Calculated properties

1. MgZn3Ti2O8 in C2/c: PBE0 calculated smallest direct gap 4.64 eV, crystal density 4.92 g/cc
2. B2 TiTc: DFT (PBE) formation energy -0.48 eV per atom
3. rhombohedral Pd1 S2 Sn2 in R3̄: r2SCAN+rVV10 crystal density 5.68 g/cc, cohesive energy 3.93 eV per atom, electronic DOS g(E_F) 0.139 per eV per atom
4. hexagonal Al1 B8 Nb1 Ta2 in P6/mmm: DFT (r2SCAN) formation energy -0.54 eV per atom
5. monoclinic Nb1 S4 Si1 in C2/m: DFT (r2SCAN) formation energy with respect to competing phases 92 meV atom⁻¹, electronic DOS g(E_F) 0.19 per eV per atom
6. hexagonal Ag5 Sr1 in P6/mmm: rev-vdW-DF2 N(E) within ~0.2 eV of E_F 0.411 states/eV per atom
7. monoclinic palladium bromide (PdBr₂) in P2₁/c, gap: HSE06, wavelength: 589, thickness: 500: an independent-particle absorption spectrum (r2SCAN, shifted to HSE06's gap) calculated optical absorption edge minus bandgap 0.05 eV, polarization-dependent absorption edge shift 0.20 eV, α(589 nm) 4.75 per μm, photovoltaic efficiency limit for an absorber thickness of 500 nm 20.2 %, n at 589 nm 5.46, optical anisotropy Δn (589 nm) 3.325
8. orthorhombic B3 H1 Y2 in Cmcm: DFT (r2SCAN) magnetic moment per atom 0.00 μ_B/atom
9. B2 HfRu: DFT (PBE) mean atomic volume 17.1 Å³ per atom [experiment: volume 16.77 Å³/atom (diffraction)]
10. hexagonal B4 K1 N4 in P6̄m2: DFT (r2SCAN) middle principal plasma frequency normalised by the highest 1
11. orthorhombic Ba1 Fe2 N3 in Cmc2₁: DFT (r2SCAN) calculated VBM–CBM gap 0.00 eV
12. monoclinic Cr1 Fe1 K1 O4 in Cc: r2SCAN+U formation energy -1.89 eV per atom